Calculated properties

CuZn₃InS₅ (P1, triclinic), hole carriers by r2SCAN with spin–orbit coupling (remark: The undoped crystal's own electrons and holes change the coefficient by 10 μV/K or more up to 10¹⁸ per cm³ at 900 K, and the second set's often at heavier doping and lower temperature too. Those values hang on the gap, and on giving electrons and holes the same relaxation time. r2SCAN usually makes a gap too narrow. HSE06 gives these bands a gap of 2.18 eV) → Seebeck coefficient at 600 K (doping 1e+18 per cm³) 698 μV/K, Seebeck coefficient at 600 K (doping 1e+19 per cm³) 500 μV/K, Seebeck coefficient at 600 K (doping 1e+20 per cm³) 306 μV/K, Seebeck coefficient at 600 K (doping 1e+21 per cm³) 132 μV/K
Ga₃B₃P₂Sb₄ (Cm, monoclinic) by r2SCAN → formation energy 0.0 eV per atom
CaCr₆S₈ (R3̄, rhombohedral) by r2SCAN → bulk modulus 57 GPa
BiInO₂ (P6₃/mmc, hexagonal), neutral vacant O site (Va_O), at the O-rich extreme by r2SCAN → unrelaxed formation energy 4.09 eV
Sc₃AuN (C2/c, monoclinic) by r2SCAN → interband ε2 (0.5 eV) 23, interband ε2 (0.75 eV) 14, interband ε2 (1 eV) 15, interband ε2 (1.25 eV) 17, interband ε2 (1.5 eV) 13, interband ε2 (2 eV) 11
21R-SiC (R3m, rhombohedral) by PBEsol → volume 10 Å³ per atom; vs lab value: SiC (P3m1): volume 10.34 Å³/atom (diffraction)
K₄Fe₃GaO₈ (P4̄, tetragonal) by r2SCAN+U → largest atomic moment 3.72 μB, magnetisation 0.00 T, lead of parallel spins over the best other order -209 meV per magnetic atom
wolframite NiWO₄ by vdW-DF3-opt2 → volume 11 Å³ per atom; vs lab value: volume 10.65 Å³/atom (diffraction)
SrAlCmO₄ (I4mm, tetragonal) by HSE06 → calculated band gap 4.8 eV
BaTa₂As₂O₁₁ (R3̄m, rhombohedral), (112̄0)-plane biaxial strain: +2.4% by G0W0+BSE → binding energy of the lowest direct exciton 0.645 eV, energy of the lowest bright exciton 4.541 eV, refractive index at 589 nm with excitons 1.925
amorphous Ga30S70 by r2SCAN+rVV10 (remark: a learned potential made the glass; this method failed its lab check; its conductivities tend to be low) → Allen-Feldman thermal conductivity (600 K) 0.235 W/(m K)
BiSeO₄ (P1̄, triclinic) by HSE06+D3 → formation energy -0.8 eV per atom
cubic GeTe by HSE06 (remark: of the electrons alone, at long wavelengths) → refractive index 8.08, birefringence 0.000; vs lab value: GeTe (distorted rock-salt, R3m): refractive index 6 (electronic part, low-frequency (long-wavelength) limit)
LaPd₂PtSi (P4mm, tetragonal) by r2SCAN → states at the Fermi level per eV per atom of its element (La 5d) 0.60, states at the Fermi level per eV per atom of its element (La 4f) 0.088, states at the Fermi level per eV per atom of its element (Pd 4d) 0.31, states at the Fermi level per eV per atom of its element (Pt 5d) 0.23, states at the Fermi level per eV per atom of its element (Si 3p) 0.53
HfWSi₂C₄ (P3m1, trigonal) by PBEsol → lowest optical phonon at the zone centre (negative if imaginary) 50.37 cm⁻¹
Y2VCo16 (R3m) by r2SCAN → mean Bader basin volume (Y) 14.0 Å³, mean Bader basin volume (V) 10.2 Å³, mean Bader basin volume (Co) 12.7 Å³
Hf₂VMn₃ (R3̄m, rhombohedral) by r2SCAN → plasma frequency 2.56 eV, rms Fermi velocity 2.49 ×10⁵ m/s, resistivity times mean free path 23.5 ×10⁻¹⁶ Ω m², lowest plasma frequency 2.49 eV, highest plasma frequency 2.59 eV, resistivity times mean free path along best axis 22.6 ×10⁻¹⁶ Ω m²
AlBNP (C2/m), at 15 GPa by r2SCAN+rVV10 → volume 11 Å³ per atom
Mo₃Mn₃B₈ (Pmm2, orthorhombic) by r2SCAN → electrons per atom (filled shells, Mo 4d) 5.2, band centre from the Fermi level (filled shells, Mo 4d) -4.30 eV, electrons per atom (filled shells, Mn 3d) 5.7, band centre from the Fermi level (filled shells, Mn 3d) -2.88 eV, electrons per atom (filled shells, B 2p) 2.5, band centre from the Fermi level (filled shells, B 2p) -5.97 eV
ordered Rb₀.₈K₀.₂H (R3̄m, rhombohedral), in the Cs₄KH₅ lattice by r2SCAN → lowest optical phonon at the zone centre (negative if imaginary) 26.65 cm⁻¹, mean electronic relative permittivity 2.529, long-wavelength refractive index (mean over directions) 1.590, birefringence (extraordinary less ordinary index) 0.002
ordered Ba₀.₅Sr₀.₅AgSeF (P4mm, tetragonal), hole carriers by HSE06 with spin–orbit coupling → highest power factor over relaxation time (with a coefficient of at least 100 microvolt per K, 300 K) 5.6 ×10¹⁰ W/(m K² s)
Ag₂SiTe₃ (Cc, monoclinic) by r2SCAN → shortest distance between two atoms 2.486 Å
La₃Ni₂O₇ (P2₁/m, monoclinic) by r2SCAN+U → shear modulus 70 GPa, Young's modulus 182 GPa
stannite CuZn2GaSe4 (I-42m) by HSE06 → calculated least direct gap 1.85 eV, calculated band gap with spin-orbit coupling 1.77 eV
CdI2-type TiTe₂, Sn substitutional on Te (Sn_Te), 1/18 substitution by rVV10 → density of states within about 0.4 eV of the Fermi level 0.647 states/eV per atom
SnBiSb (P3m1, trigonal) by r2SCAN+rVV10 → states at the Fermi level 0.53 per eV per atom
CaZn3O4 (Cm), interstitial O by r2SCAN with HSE06 band edges (remark: further charges may be stable) → unpaired electrons (charge +1) 1, unpaired electrons (charge 0) 0.00, unpaired electrons (charge -2) 0.00
HfAgAuZn (F4̄3m, cubic) by r2SCAN → plasma frequency 4.59 eV, rms Fermi velocity 5.90 ×10⁵ m/s, resistivity times mean free path 14.7 ×10⁻¹⁶ Ω m²
C₆H₉N₃OS (P2₁/c, monoclinic) by r2SCAN+rVV10 → energy above hull 190 meV/atom, cohesive energy 4.55 eV/atom, density 1.51 g/cm³
CsInH (R3̄m, rhombohedral) by r2SCAN+rVV10 → field gradient Vzz (Cs) 1.41 ×10²¹ V/m², field gradient's asymmetry (Cs) 0.00, quadrupole coupling size (Cs) 0.117 MHz, highest NQR line (Cs) 0.025 MHz, field gradient Vzz (In) 4.18 ×10²¹ V/m², field gradient's asymmetry (In) 0.00
C₇H₈IN (P2₁2₁2₁, orthorhombic) by r2SCAN+rVV10 → energy above hull 202 meV/atom, cohesive energy 4.69 eV/atom, density 2.12 g/cm³, formation energy with spin-orbit coupling -0.049 eV/atom
CdGa4Sb4Se (R3m) by HSE06 → formation energy -0.3 eV per atom